Simulation summary

compound  symmetry  case  theory  remark  result  experiment
Sc4AsTe4  C2/m  -  r²SCAN+rVV10  -  dip position in the reflection spectrum 430 nm; reflectance at the local minimum of the reflection spectrum 34 %  -
rhombohedral BaPuF6  R-3m, #166  -  r²SCAN+U  -  E_f -3.94 eV/atom  -
orthorhombic MgZnO2  Cmmm, #65  biaxial ε∥ = +1.5%, (001) plane  MS1  -  strain energy 2.805 meV atom⁻¹; average in-plane stress (tensile positive) 2.276 GPa  -
Mg3HgS4  P-43m  Cr on Mg's site  r²SCAN with HSE06 band edges  further charges may be stable  trap level Et − Ev (+2/+1) 0.77 eV; trap depth Ec − Et (+2/+1) 2.21 eV; trap level Et − Ev (+1/0) 1.61 eV; trap depth Ec − Et (+1/0) 1.37 eV  -
cubic LaIn3  Pm-3m, #221  -  vdW-DF3-opt2  -  cell volume per atom 26.7 Å³ per atom  -
(010)-oriented monoclinic La2AgSi surface  P2_1/m, #11  4.4 Å slab  mBEEF  -  near-Fermi-level density of states (DOS, window half-width ≈ 0.2 eV) 0.666 states/eV per atom  -
Li3ScTi4Co2Ni3Ge5  C2  temperature: 600, bands: hse06, doping: 21  Boltzmann transport at a constant relaxation time (r²SCAN's bands fitted to HSE06's, with spin-orbit coupling)  -  Seebeck coefficient at 600 K and an electron concentration of 10²¹ cm⁻³ in the constant relaxation time approximation -113 μV K⁻¹; inertial (conductivity) effective mass at 10²¹ electrons/cm³ and 600 K 2.00 mₑ; n-type Fermi surface complexity factor Nv*K* (10²¹ cm⁻³, 600 K) 1.1; (S²σ)_max for electron doping (CRTA, τ = 10 fs, T = 600 K) 19.7 μW/(cm K²); maximum n-type power factor along the best axis at 600 K (τ = 10 fs) 37.1 μW/(cm K²); ratio of the maximum n-type power factor along the best axis to the worst-axis power factor at the same carrier concentration and 600 K 4.2  -
monoclinic Ca2SnPtO6  C2/m, #12  -  TPSSh  doubtful: it includes the strain energy of another functional's geometry  enthalpy of mixing ΔH_mix from the Cmcm end members CaPtO3 and CaSnO3 9.583 meV atom⁻¹  -
orthorhombic K3Ga2Sb2  Immm, #71  -  r²SCAN+rVV10  -  average Bader volume of K 24.1 Å³; average Bader volume of Ga 28.2 Å³; average Bader volume of Sb 53.2 Å³  -
rhombohedral Li4BiSc3S8  R-3m, #166  -  r²SCAN  -  density-of-states mass of conduction electrons 1.4 mₑ; effective conduction band density of states (300 K) 4.2e+19 cm⁻³; splitting between the lowest and second-lowest conduction bands 0.00 eV; hole effective mass mh* 0.84 mₑ; DOS effective mass m*_DOS (holes) 3.0 mₑ; effective density of states in the valence band at 300 K 1.3e+20 cm⁻³  -
cubic NiRhZnAl  F-43m, #216  -  r²SCAN  -  interband contribution to ε2 at 0.5 eV 42; interband contribution to ε2 at 0.75 eV 24; interband contribution to ε2 at 1 eV 19; interband contribution to ε2 at 1.25 eV 17; interband contribution to ε2 at 1.5 eV 16; interband contribution to ε2 at 2 eV 15  -
Ba5GaRh2O11  Pnma  -  r²SCAN  -  net spin moment 0.16 Bohr magnetons per atom  -
monoclinic Au2GaSn8  C2/m, #12  -  r²SCAN  -  real part of the dielectric constant at a wavelength of 633 nm -27; Im(ε) at 633 nm 20  -
cubic Gd3Bi5O12  I-43m, #217  -  r²SCAN and HSE06  -  static dielectric constant ε0 18.4  -
rhombohedral Tl4Pm3HoS8  R-3m, #166  -  r²SCAN+rVV10  -  minimum Ho–S interatomic distance 2.75 Å; minimum Pm–S interatomic distance 2.81 Å; minimum Tl–S interatomic distance 3.21 Å  -
InSn3I8  R-3m  -  r²SCAN+rVV10  -  number of electrons in occupied 5s states per In atom 1.5; centroid of the occupied In 5s PDOS (EF = 0) -4.37 eV; number of electrons in occupied 5p states per In atom 1.4; number of electrons in occupied 5s states per Sn atom 2.0; centroid of the occupied Sn 5s PDOS (EF = 0) -6.19 eV; number of electrons in occupied 5p states per Sn atom 1.7  -
tetragonal Ti2HfSb  P4/mmm, #123  -  GGA-PBEsol  -  electrical resistivity at 300 K 61.7 micro-ohm cm  -
monoclinic Tl3Cu3V2S8  C2, #5  -  r²SCAN  -  average electron effective mass 5.90 mₑ  -
sinkankasite MnAl(HPO4)2(OH)·6H2O  -  -  r²SCAN+U+rVV10  -  11 component of the elastic stiffness tensor in Voigt notation 114 GPa; 12 component of the elastic stiffness tensor in Voigt notation 22.7 GPa; 13 component of the elastic stiffness tensor in Voigt notation 30.2 GPa; 22 component of the elastic stiffness tensor in Voigt notation 56.8 GPa; 23 component of the elastic stiffness tensor in Voigt notation 28.2 GPa; 33 component of the elastic stiffness tensor in Voigt notation 86.4 GPa  -
MnFeN2  R3m  -  r²SCAN  -  slope of ln(magnetic moment) vs. ln(volume) 1.00; hydrostatic bulk modulus 157 GPa  -
cubic TiW3  Fm-3m, #225  300 K  r²SCAN  -  median heat-carrier MFP 190 nm; median group velocity of heat-carrying phonons 2.6 km/s; median phonon scattering time for heat-carrying modes 74 ps  -
orthorhombic Ca3Pt3NiPd2Ge6  F222, #22  -  MACE-MPA-0 (machine-learned potential)  -  cell volume per atom 18.8 Å³ per atom  -
orthorhombic CoNi2Be3  Cmmm, #65  -  r²SCAN  -  interband contribution to ε2 at 3 eV 12; interband contribution to ε2 at 5 eV 5.4  -
orthorhombic ScNb5  Cmmm, #65  -  r²SCAN  -  real part of the dielectric constant at a wavelength of 633 nm -9.3; Im(ε) at 633 nm 15  -
monoclinic CrSnSe3  P2_1/m, #11  -  r²SCAN+rVV10  -  E_exf per unit area 19.1 meV Å⁻²; E_exfol/atom 49 meV atom⁻¹; E_exf (lower-energy stacking) 19.8 meV Å⁻²; monolayer density of states at the Fermi level 0.19 per eV per atom; monolayer band overlap 0.04 eV  -
triclinic Na2Ni(CO3)(PO4)  P1, #1  -  r²SCAN+U  -  net spin moment 0.08 Bohr magnetons per atom  -
triclinic C11H12Cl2  P-1, #2  -  r²SCAN+rVV10  -  44 component of the elastic stiffness tensor in Voigt notation 8.1 GPa; 55 component of the elastic stiffness tensor in Voigt notation 6.0 GPa; 66 component of the elastic stiffness tensor in Voigt notation 6.4 GPa; 14 component of the elastic stiffness tensor in Voigt notation -1.6 GPa; 15 component of the elastic stiffness tensor in Voigt notation 3.4 GPa; 16 component of the elastic stiffness tensor in Voigt notation 0.3 GPa  -
triclinic C24H56BiI9N4  P-1, #2  +3% [010] uniaxial strain  HISS  -  computed lowest direct band-gap energy E_dir 3.128 eV; harmonic mean of the directional hole effective masses 3.094 mₑ  unstrained C24H56BiI9N4 (P-1): optical gap = 1.58 eV (absorption onset)
Cu3Mn3O8  P4332  -  r²SCAN+U  -  magnetisation μ0M 0.65 T  -
tetragonal Ge2SiO6  P-42_1m, #113  -  r²SCAN  -  cell volume per atom 8.8 Å³ per atom  -
β-TeO3(10-11)/tetragonal ZnF2(100) heterostructure  -  -  r²SCAN+rVV10 with HSE06 band edges  -  valence band offset of the film with respect to the substrate 1.18 eV; conduction band offset of the film with respect to the substrate -1.83 eV  -
rhombohedral Ir4P4Te3S  R3, #146  biaxial ε∥ = -1.5%, (0001) plane  HISS  -  lowest zone-center optical phonon frequency (negative if imaginary) 120.7 cm⁻¹  -